compound  symmetry  case  method  remark  result  experimental value
Sc2Rh3Au3  Pmmm  -  r2SCAN  -  perceptual lightness L* 82; redness (a*) 0.00; b* value 1; C* value in CIELAB color space 1  -
Sc2Fe2Ge2C  C2/m  -  r2SCAN  -  DOS at the Fermi level 0.35 per eV per atom  -
AuSn  I4/mmm, #139  -  r2SCAN  -  optical reflectivity R at 450 nm 84 %; optical reflectivity R at 550 nm 81 %; optical reflectivity R at 633 nm 80 %; optical reflectivity R at 650 nm 81 %  -
InGaTe3  Cc, #9  -  r2SCAN+rVV10  -  ∂Eg/∂p -28.9 meV/GPa; calculated ∂Eg/∂(ln V) 0.80 eV; calculated direct band gap deformation potential ∂Eg,dir/∂ln V -1.23 eV; bulk modulus of elasticity 27.5 GPa  -
TiO2  C2/m, #12  -  B3LYP  -  calculated Eg (direct) 4.56 eV; ρ 3.06 g/cc; energy relative to the most stable decomposition products 83 meV per atom  TiO2 (anatase, I41/amd): smallest direct gap 3.98 eV (experiment quoted from earlier work); TiO2 (rutile, P42/mnm): density 4.17 g/cm³ (given as specific gravity)
BaP2O6  P212121  at 300 K  r2SCAN  -  median speed of heat-carrying phonons along the lowest-κ direction 1.8 km s⁻¹; τ_median of heat carriers along the axis of smallest κ 4.3 ps  -
MnSc2HfSe6  P-31c, #163  -  r2SCAN+rVV10  -  V/N 24 Å3/atom  -
TaVC2  Pmmn, #59  -  TM  -  V/N 10 Å3/atom  -
ordered Ge0.5Si0.5O2  P3121, #152  -  r2SCAN  -  vibrational Helmholtz free energy at 50 K 92 meV per atom; vibrational Helmholtz free energy at 100 K 91 meV per atom; vibrational Helmholtz free energy at 200 K 83 meV per atom; vibrational Helmholtz free energy at 298 K 70 meV per atom; vibrational Helmholtz free energy at 600 K -3 meV per atom; vibrational Helmholtz free energy at 1000 K -151 meV per atom  -
Er3Co11B4  P6/mmm, #191  -  r2SCAN  -  E_hull 31 meV per atom; ρ 9.50 g/cc; M_tot (excl. 4f) 10.44 μB per formula unit  -
Ca5Pt2Au  I4/mcm  -  r2SCAN  -  perceptual lightness L* 81; redness (a*) -2; b* value 11; C* value in CIELAB color space 11  -
Na8Bi2Te  Immm, #71  -  r2SCAN+rVV10  -  electron band mass 0.09 m_0  -
V3Ag  Cmmm, #65  -  r2SCAN  -  V/N 14 Å3/atom  -
Fe2Pd4Se3S  Cm, #8  -  PBEsol  -  V/N 15 Å3/atom  -
EuInAlGe2  P3m1, #156  -  PET-OMat-S (machine-learned potential)  -  bulk modulus K 51 GPa  -
SrNbF7  P21/m, #11  300 K  r2SCAN  -  phonon frequency below which 50% of the heat is carried 64 cm-1; phonon frequency below which 90% of the heat is carried 462 cm-1  -
Sc2TaRu3  Cmmm, #65  -  r2SCAN  -  Sc 3d partial density of states at the Fermi level per eV per Sc atom 0.18; Ta 5d partial density of states at the Fermi level per eV per Ta atom 0.20; Ru 4d partial density of states at the Fermi level per eV per Ru atom 0.18  -
LaPd2Al  R-3m, #166  -  PET-OMat-S (machine-learned potential)  -  lowest zone-center optical phonon frequency (negative if imaginary) 89.74 cm-1  -
YMn3Ga9  C2/m, #12  ε_[001] = +1.5%, uniaxial  PBEsol  -  length of lattice vector a 5.079 angstrom; b-axis lattice constant 12.40 angstrom; cell parameter along the c axis 6.721 angstrom; ρ 7.454 g/cc; mean NN distance 2.558 angstrom; minimum distance from Mn to its nearest neighbors 2.486 angstrom  -
Au2InSb  Amm2, #38  -  r2SCAN  -  ε′(633 nm) -26; imaginary part of the dielectric constant at a wavelength of 633 nm 20  -
Zn2SnGeN4  I-4, #82  600 K  r2SCAN  -  κL along a 20 W m-1 K-1; b-axis lattice thermal conductivity 20 W m-1 K-1; c-axis lattice thermal conductivity 20 W m-1 K-1  -
Ir3Ga  Cmmm, #65  -  mBEEF  -  density of states within about 0.2 eV of the Fermi energy 0.667 states/eV per atom; mean Fermi speed 5.190 10⁵ m/s  -
sapphire (Al2O3)  -  defect pair of N at the O position and N at the O position  HSE06  -  (-1/-2) CTL above the VBM 3.70 eV; (-1/-2) CTL below the CBM 4.40 eV  -
orthorhombic RuB2 (110) contact to rhombohedral RbHoO2 (10-11)  -  -  r2SCAN+rVV10 with HSE06 band edges  this method failed a lab check: a barrier's change between two metals on one substrate; 4f levels left out  barrier height ΦBn 3.59 eV; barrier height ΦBp 1.48 eV  -
Ti7Rh  Immm, #71  -  r2SCAN  -  ρ 5.50 g/cc  -
ordered Cd0.8Zn0.2Se  R3m, #160  -  r2SCAN+rVV10  -  calculated bandgap energy 1.1 eV  -
SrPb3Zr2S4Te4  Amm2, #38  with the lattice vectors of Ba3SrZr2S4Te4  PBEsol  doubtful: the gap is so narrow that the bands may be inverted  electron band mass 0.25 m_0  -
ScSbO4  Cmmm  -  AK13  -  electron band mass 0.45 m_0  -
ZrTi2Ir2In3  Amm2, #38  -  r2SCAN  -  interband ε2 at 3 eV 18; interband ε2 at 5 eV 12  -
cubic MgS (100) on a zinc-blende AlSb (110) substrate  -  -  r2SCAN+rVV10 with HSE06 band edges  -  ΔEv (MgS relative to AlSb) -1.57 eV; ΔEc (MgS relative to AlSb) 0.71 eV  -
HfTiO4  Cmmm  electrons  r2SCAN + spin-orbit coupling  -  maximum power factor divided by relaxation time at room temperature 24 ×10¹⁰ W/(m K² s); maximum power factor divided by relaxation time at 600 K 53 ×10¹⁰ W/(m K² s); maximum power factor divided by relaxation time at 900 K 69 ×10¹⁰ W/(m K² s)  -
Zn4S3Te  P-4m2  -  r2SCAN  -  ρ 4.657 g/cc; mean NN distance 2.388 angstrom; length of lattice vector a 3.957 angstrom; cell parameter along the c axis 11.05 angstrom; Zn-site bond length averaged over the 4 nearest neighbours 2.417 angstrom  -